{"formula": "GaAl3As4", "sg": "P-43m", "case": "+1.5% biaxial strain in the (001) plane", "xc": "PBEsol", "lowest optical phonon at the zone centre (negative if imaginary) [cm⁻¹]": 81.30, "mean lattice thermal conductivity at 300 K [W/(m K)]": 38.01, "lattice thermal conductivity across the c axis at 300 K [W/(m K)]": 38.38, "lattice thermal conductivity along the c axis at 300 K [W/(m K)]": 37.27, "mean lattice thermal conductivity at 300 K with a single isotope of each element [W/(m K)]": 38.38}
{"formula": "rock-salt MgS", "sg": "Fm-3m", "experiment": "bulk modulus 78.9 GPa (powder, high-pressure equation of state)", "xc": "r2SCAN", "bulk modulus [GPa]": 80}
{"formula": "GaAl2As3", "sg": "Cc", "case": "arsenic antisite on the gallium site (As_Ga)", "xc": "r²SCAN with HSE06 band edges", "zero phonon line (electron capture at charge +1) [eV]": 1.09, "relaxation energy (electron capture at charge +1) [eV]": 0.18, "mean phonon energy (electron capture at charge +1) [meV]": 31, "lower bound on the Huang Rhys factor (electron capture at charge +1)": 6.0, "classical barrier to nonradiative capture (electron capture at charge +1) [eV]": 1.11, "emission peak if radiative (electron capture at charge +1) [eV]": 0.91}
{"formula": "Rb3NaAu2Sb2", "sg": "Pm", "xc": "r²SCAN+rVV10 shifted to the HSE06 gap", "calculated onset above band gap [eV]": 0.41, "onset of direct absorption at 10 per μm [eV]": 2.24, "direct absorption at 589 nm [per μm]": 3.0, "efficiency of an ideal solar cell 0.5 μm thick by direct absorption [%]": 23.5}
{"formula": "AgZnGaTe3", "sg": "Cm", "case": "vacant gallium site (Va_Ga)", "xc": "r²SCAN+rVV10 with HSE06 band edges", "remark": "further charges may be stable", "transition level above valence band (-2/-3) [eV]": 0.80, "transition level below conduction band (-2/-3) [eV]": 0.18}
{"formula": "stannous oxide (SnO)", "sg": "I4/m", "case": "Mössbauer hyperfine parameters of 119Sn", "xc": "r²SCAN+rVV10", "isomer shift against CaSnO3 or SnO2 (Sn) [mm/s]": 2.75, "quadrupole splitting (Sn) [mm/s]": 1.63, "field gradient Vzz (Sn) [×10²¹ V/m²]": -19.4, "field gradient's asymmetry (Sn)": 0.29}
{"formula": "LaTh2Sb3Te (11-2)", "sg": "Cc", "xc": "r²SCAN+rVV10", "surface energy [J/m2]": 1.00}
{"formula": "LaScMoO6", "sg": "P312", "xc": "r2SCAN", "elastic constant (C11) [GPa]": 251, "elastic constant (C12) [GPa]": 132, "elastic constant (C13) [GPa]": 92.3, "elastic constant (C33) [GPa]": 155, "elastic constant (C44) [GPa]": 49.6, "elastic constant (C15) [GPa]": -19.3}
{"formula": "Sc2InAlC", "sg": "P4/mmm", "xc": "r2SCAN", "interband ε2 (3 eV)": 15, "interband ε2 (5 eV)": 8.2}
{"formula": "C5H9NO2", "sg": "P2_12_12_1", "xc": "r²SCAN+rVV10", "electrons per atom (filled shells, C 2p)": 2.7, "band centre from the valence band top (filled shells, C 2p) [eV]": -4.99, "electrons per atom (filled shells, H 1s)": 0.7, "band centre from the valence band top (filled shells, H 1s) [eV]": -5.60, "electrons per atom (filled shells, O 2p)": 4.6, "band centre from the valence band top (filled shells, O 2p) [eV]": -3.14}
{"formula": "double perovskite La2CuIrO6", "sg": "P-1", "xc": "r2SCAN", "elastic constant (C44) [GPa]": 69.4, "elastic constant (C55) [GPa]": 51.7, "elastic constant (C66) [GPa]": 12.6, "elastic constant (C14) [GPa]": -3.0, "elastic constant (C15) [GPa]": -10.1, "elastic constant (C16) [GPa]": 8.1}
{"formula": "CrIrTe", "sg": "Cmcm", "xc": "LDA", "formation energy [eV/atom]": -0.17}
{"formula": "Fe3Si2O8", "sg": "P2_1/c", "case": "at 600 K", "xc": "r²SCAN+U", "frequency below which heat is carried in 100 nm grains (50%) [cm-1]": 86, "frequency below which heat is carried in 100 nm grains (90%) [cm-1]": 235}
{"formula": "BaPt2BiAs", "sg": "P21/m", "xc": "r2SCAN", "volume [Å³/atom]": 24.9}
{"formula": "MgZnS2", "sg": "Pmn2_1", "xc": "PBEsol", "lowest optical phonon at the zone centre (negative if imaginary) [cm⁻¹]": 41.11, "mean lattice thermal conductivity at 300 K [W/(m K)]": 8.326, "mean lattice thermal conductivity at 300 K with a single isotope of each element [W/(m K)]": 8.541}
{"formula": "Ge2Si", "sg": "Imm2", "case": "-3% uniaxial strain along [001]", "xc": "TM", "remark": "doubtful: the cell isn't fully relaxed", "energy relative to the unstrained cell [meV/atom]": 6.104, "uniaxial stress, positive in tension [GPa]": -2.784}
{"formula": "Ba3Ag4Au4", "sg": "Immm", "xc": "r2SCAN", "states at the Fermi level [per eV per atom]": 0.31}
{"formula": "silver tetrafluoroaurate (AgAuF4)", "sg": "I4/mcm", "case": "oxygen on the fluorine site (O_F)", "xc": "r²SCAN with HSE06 band edges", "unpaired electrons (charge 0)": 1, "unpaired electrons (charge -1)": 0.00}
{"formula": "NaEuCu2F8", "sg": "I422", "xc": "r2SCAN", "energy above hull [meV/atom]": 0.0, "cohesive energy [eV/atom]": 4.27, "density [g/cm³]": 5.00}
{"formula": "NiAuIn4", "sg": "P4/mmm", "xc": "PET-OMat-S (machine-learned potential)", "formation energy [eV/atom]": -0.19}
{"formula": "CdIn2GeN4", "sg": "I-42m", "xc": "an estimate of the branch point (r²SCAN)", "height of the branch point above the valence-band top [eV]": 1.44}
{"formula": "L12 TiIr3", "sg": "Pm-3m", "case": "-1% biaxial strain in the (001) plane", "xc": "HSE06", "lowest optical phonon at the zone centre (negative if imaginary) [cm⁻¹]": 133.7}
{"formula": "cubic HfW2(100)/triclinic HfZrO4(001) [baddeleyite (001)] contact", "xc": "r²SCAN+rVV10 with HSE06 band edges", "remark": "this method failed a lab check: a barrier's change between two metals on one substrate", "electron barrier [eV]": 1.28, "hole barrier [eV]": 4.09}
{"formula": "E-phase TiNiSi", "xc": "HSE06 + spin-orbit coupling", "undoped Seebeck coefficient with scattering by density of states (300 K) [μV/K]": -20, "undoped Seebeck coefficient with scattering by density of states (600 K) [μV/K]": -32, "undoped Seebeck coefficient with scattering by density of states (900 K) [μV/K]": -31}